Ni5(TeO3)4Cl2 (C2/c)
functional: HSE06
maximum absolute site-projected moment within Ni spheres: 1.71 Bohr magnetons

FeTiV4O12 (iron titanium vanadium oxide) (C2)
functional: HSE06
calculated band gap: 1.65 eV

LiAgPo (F-43m)
functional: r2SCAN+rVV10
DOS at E_F with SOC: 0.004 per eV per atom

CaY2MgAu4 intermetallic (R-3m)
functional: r²SCAN
principal component of the electric field gradient at the calcium site: -0.52 ×10²¹ V/m²
η of the EFG at Ca: 0.00
absolute value of eQV_zz/h at the calcium nucleus: 0.510 MHz
highest Ca NQR frequency: 0.109 MHz
principal component of the electric field gradient at the yttrium site: 1.73 ×10²¹ V/m²
η of the EFG at Y: 0.00

BaMg2In2N4 (P42/m)
functional: r²SCAN
net spin moment: 0.00 μB per atom

LaRh2Ge2 (lanthanum rhodium germanide) (I4/mmm)
functional: r²SCAN
cell volume per atom: 18.7 Å3/atom

KSrIrH6 (potassium strontium iridium hydride) (F-43m)
functional: HSE06+BSE
spectral position of the lowest-energy bright exciton: 3.783 eV
refractive index n at 589 nm with electron-hole interaction: 2.080

Au3GaO4 (gold gallium oxide) (C2)
functional: HSE06
calculated band gap: 0.96 eV

Rb5O2Cl (I4/mcm)
functional: r2SCAN+rVV10
absolute value of eQV_zz/h at the chlorine nucleus: 1.49 MHz
highest Cl NQR frequency: 0.745 MHz

Zr2CrNiIr2Al2 (P-4m2)
functional: r2SCAN+SOC
orbital moment per Ni atom (M ∥ a): 0.029 Bohr magnetons

Ca2FeRhSn4 intermetallic (Amm2)
functional: r²SCAN
C44: 30.6 GPa
C55: 31.1 GPa
C66: 60.1 GPa

Hf2PdSi2 (hafnium palladium silicide) (P4/mbm)
functional: r²SCAN
CIELAB lightness L*: 74
CIELAB a*: 4
b*: 1
C*: 4

ZnS (zinc sulfide) (Pa-3), wavelength: 193
functional: HSE06 with independent particles
optical absorption coefficient at 193 nm (HSE06 bands): 96.19 per μm
ion-clamped IPA dielectric constant computed on HSE06 bands: 5.88
experimental value: ZnS (F-43m): electronic permittivity 5.13

RhNbO4 (rhodium niobium oxide) (I41md), (100) surface
functional: r²SCAN
γ_surf: 1.06 J/m2

Mg6Pd5Cu intermetallic (Immm)
functional: r²SCAN
elastic shear modulus: 30.0 GPa
tensile modulus: 81.6 GPa
Poisson ratio (ν): 0.36
volumetric mass density: 6.55 g cm⁻³
incompressibility K: 98.3 GPa
Ranganathan–Ostoja-Starzewski anisotropy index: 5.6

monoclinic Nb2O5(100)/orthorhombic perovskite YScO3(110) junction
functional: r2SCAN+rVV10
ideal work of separation: 1.84 J/m2
d_min (film–substrate): 1.98 Å
interfacial dipole shift: 2.15 eV

NiPt2O6 (nickel platinum oxide) (P-31m)
functional: r2SCAN+U
magnitude of the spin contribution to the nickel magnetic moment in the presence of SOC: 1.73 Bohr magnetons
magnitude of the spin contribution to the platinum magnetic moment in the presence of SOC: 0.23 Bohr magnetons
magnitude of the spin contribution to the oxygen magnetic moment in the presence of SOC: 0.23 Bohr magnetons
total spin moment (SOC included): 3.82 μB per formula unit

K3LiZn2F9 (potassium lithium zinc fluoride) (P-3m1)
functional: r²SCAN
width of the hyperbolic frequency range: 0.00 eV
interband ε_2 averaged over 800–2500 nm: 3.9

TiRhSi (titanium rhodium silicide) (Pnma)
functional: r²SCAN
ε_2 at 3 eV excluding the intraband (Drude) term: 14
ε_2 at 5 eV excluding the intraband (Drude) term: 10

ordered Ba0.5Sr0.5CO3 (C2/c)
functional: r²SCAN
remark: without LO-TO splitting
top zone-centre optical mode: 1476 cm⁻¹

orthorhombic ZnGeN2 (Pna21), N on Ge's site, in equilibrium with the phases into which the crystal would decompose
functional: r2SCAN with HSE06 band edges
defect formation energy with E_F halfway between the VBM and CBM: 7.75 eV

CaIrO3-type Al2O3 (Cmcm)
functional: r²SCAN
remark: elastically unstable
C44: 59.3 GPa
C55: -56.1 GPa
C66: -53.4 GPa

Y8AuGe3Te4 (R-3m)
functional: r2SCAN+rVV10
Re(ε) at 633 nm: 6.5
imaginary permittivity ε″ at 633 nm: 10

Y8C4O3 (C2/m)
functional: r²SCAN
ε_2 at 0.5 eV excluding the intraband (Drude) term: 21
ε_2 at 0.75 eV excluding the intraband (Drude) term: 21
ε_2 at 1 eV excluding the intraband (Drude) term: 14
ε_2 at 1.25 eV excluding the intraband (Drude) term: 12
ε_2 at 1.5 eV excluding the intraband (Drude) term: 10
ε_2 at 2 eV excluding the intraband (Drude) term: 8.4